First-principles data

HfSiSe (P4/nmm), wavelength: 633, thickness: 10 | PBEsol, from the optical spectrum | free-carrier plasma energy: 2.92 eV
SnSi7 (tin silicide) (P-4m2) | HSE06@PBE | theoretical E_g^dir: 0.851 eV
Ti-Nb-Ir compound TiNbIr6 (P4/mmm) | r2SCAN meta-GGA | formation energy: -0.74 eV per atom
LiB (lithium boride) (R-3m) | r2SCAN+rVV10 | barrier height for layer gliding: 0.82 meV/Å² | sliding energy barrier (higher value if there are two interlayer gaps): 0.82 meV/Å²
Mg-Ni-In compound MgNiIn2 (Cmcm) | r2SCAN meta-GGA | volumetric mass density: 6.78 g/cm³ | E_hull (compound itself excluded from the hull): 16 meV per atom | E_coh: 2.97 eV per atom | total density of states (TDOS) at E_F: 0.34 per eV per atom
Li-Tm-Zn compound Li2Tm2Zn15 (R-3m) | r2SCAN meta-GGA | shear modulus: 50 GPa | Young modulus: 126 GPa
Li4NI (R-3m) | HSE03 | theoretical largest energy gap near the Fermi level: 2.432 eV | theoretical energy of the lowest unoccupied state relative to the highest occupied state: 2.432 eV
Rb2Ti3O7 (R-3m) | GGA-PBEsol | formation energy: -2.77 eV per atom
Ba2YTaO6 (barium yttrium tantalum oxide) (I4/m), temperature: 300 | Boltzmann equation in PBEsol | average phonon thermal conductivity at 300 K from Boltzmann transport with the PBEsol functional: 1.40 W m⁻¹ K⁻¹ | lowest directional κ_L at 300 K from the PBEsol phonon Boltzmann transport equation: 1.36 W m⁻¹ K⁻¹ | κ_L,max/κ_L,min at 300 K from the PBEsol phonon BTE: 1.11 | mean relative phonon linewidth at 300 K (BTE, PBEsol): 7.8 % | relative contribution of phonon coherences to the lattice thermal conductivity at 300 K (BTE, PBEsol): 34 %
Ca3Rh2Ge3 (calcium rhodium germanide) (Cmcm) | GGA-PBEsol | total magnetic moment per atom: 0.00 μ_B/atom
Ba2CrRuO6 (P-3m1), transition: Néel | r2SCAN linear response | Curie-Weiss temperature from linear response: -812 K
TcOsB2 (technetium osmium boride) (P-6m2) | r2SCAN meta-GGA | volume per atom: 10.3 Å³/atom
In6Se5S (Cm), two-dimensional (2D) nanosheet, 2-layer-thick film | SevenNet-0+D3(BJ) (machine-learned potential) | cleaving energy: 0.29 J/m2
Gd2Ni2Ga (Immm) | r2SCAN meta-GGA | total magnetic moment per atom: 2.97 μ_B/atom
CrTaO4 (chromium tantalum oxide) (Cmmm), substitutional Hf impurity at the Ta site, biaxial ε_∥ = -3% on (001) ≡ {001}_tet, doping level 1/4 | GGA-PBE | lattice parameter along the a axis: 6.324 angstrom | unit-cell edge length b: 6.441 angstrom | unit cell dimension c: 3.140 angstrom | mean dopant-site bond length (CN = 6): 2.057 angstrom | ΔV/V (per-atom volumes): 0.182 %
Ruddlesden–Popper NaPrTiO4 | r2SCAN meta-GGA | volume per atom: 13.0 Å³/atom
Ge4TeSe3 (Pm) | r2SCAN+rVV10 | volumetric mass density: 5.52 g/cm³ | E_hull (compound itself excluded from the hull): 40 meV per atom | E_coh: 3.52 eV per atom
CaGdAg2Ge2 (P3m1) | GGA-PBE | volumetric mass density: 6.94 g/cm³ | E_hull (compound itself excluded from the hull): 44 meV per atom | E_coh: 3.55 eV per atom | total density of states (TDOS) at E_F: 0.49 per eV per atom
TaNbS (tantalum niobium sulfide) (P4/nmm), wavelength: 633, thickness: 10 | r2SCAN meta-GGA | CIE 1976 a,b chroma: 6 | total solar absorptance of a smooth, flat surface: 40 % | daylight transmittance at a film thickness of 10 nm: 24 % | hyperbolic window width ΔE: 0.00 eV | polarization contrast in reflectance at 633 nm: 13 points
Pr-In-Sn compound PrInSn2 (P4/mmm) | r2SCAN meta-GGA | volume per atom: 26.9 Å³/atom
fcc Ag, [110]–[001] shear strain: +1.5% | GGA-PBEsol | ρ(300 K): 1.6 micro-ohm cm; vs experimental value: unstrained Ag (Fm-3m): resistivity 1.59 μΩ cm (DC)
Cu5ZnO8 (copper zinc oxide) (I-4m2) | r2SCAN meta-GGA | maximum local magnetic moment: 0.96 μB | μ_0M_s: 0.00 T | energy change from FM to the most stable non-FM ordering: -30.6 meV per magnetic atom
LuHf2Ru3Si3 (Ama2) | r2SCAN+rVV10 | plasma frequency maximized over polarization directions: 5.68 eV | largest minus smallest principal plasma frequency: 4.24 eV
P2BrCl7 (Cm) | r2SCAN+rVV10 | total magnetic moment per atom: 0.00 μ_B/atom
Cr2S2Se, two-dimensional (2D) nanosheet | LDA (VWN) (remark: doubtful: the cells may be in different spin or electronic states, so their differences needn't come from the stated change) | mean density of states in a window of roughly ±0.2 eV centred on E_F: 0.945 states/eV per atom | near-E_F spin polarization: 11.88 % | highest spin moment of any atom: 2.189 μB
KAu(SH)2 (C2) | r2SCAN+rVV10 | total magnetic moment per atom: 0.00 μ_B/atom
HfZrC2 (hafnium zirconium carbide) (P4/mmm) | GGA-PBEsol | ρλ along the c-axis: 29.32 10⁻¹⁶ Ω m²
CuZn2GaS4 (copper zinc gallium sulfide) (P-42m) | r2SCAN meta-GGA | volumetric mass density: 4.27 g/cm³ | E_hull (compound itself excluded from the hull): 8 meV per atom
AgAuTe2 (silver gold telluride) (I-42d) | r2SCAN+rVV10 | volumetric mass density: 9.77 g/cm³ | E_coh: 2.93 eV per atom | total density of states (TDOS) at E_F: 0.487 per eV per atom
scheelite-type BaMoO4 (I4_1/a) | DFT-LDA | volume per atom: 15.8 Å³/atom; vs experimental value: volume 16.67 Å³/atom (298 K, diffraction)
TiTaCN (P4/mmm) | PET-OMAD-S (machine-learned potential) | G_H: 157.0 GPa | VRH Young's modulus: 397.5 GPa | single-crystal elastic constant C11: 483.7 GPa | single-crystal elastic constant C12: 258.0 GPa | single-crystal elastic constant C13: 107.4 GPa | single-crystal elastic constant C33: 635.8 GPa
B2 ScAg (Pm-3m), at p = 5 GPa | GGA-PBEsol | mean density of states in a window of roughly ±0.2 eV centred on E_F: 0.813 states/eV per atom | average Fermi velocity: 4.545 10⁵ m/s | direction-averaged Drude plasma frequency: 5.172 eV | ⟨ρλ⟩ (orientational average): 9.710 10⁻¹⁶ Ω m²